Simulation summary

orthorhombic barium hydride by r²SCAN => volume 18.5 A^3/atom [experiment: volume 18.54 Å³/atom (diffraction)]
HfRu6P4 in P-6m2 by r²SCAN => volume 13.6 A^3/atom
Np₂O₆Y in P-1, no. 2 by r2SCAN+U => volume 13.0 A^3/atom
AlSn₂Y in P4/mmm, no. 123 by r²SCAN => volume 23.7 A^3/atom
Ga₃In₂N₅ in I-4m2, no. 119, at 2 GPa by GGA-PBEsol => volume 12.8 A^3/atom
Na2CaPbBr6 in R3 by r²SCAN => volume 32.3 A^3/atom
N₃Nb₂ in P2₁/c, no. 14, no spin by r²SCAN => volume 10.0 A^3/atom
Al₄GePt in P4/mmm, no. 123 by r²SCAN => volume 17.8 A^3/atom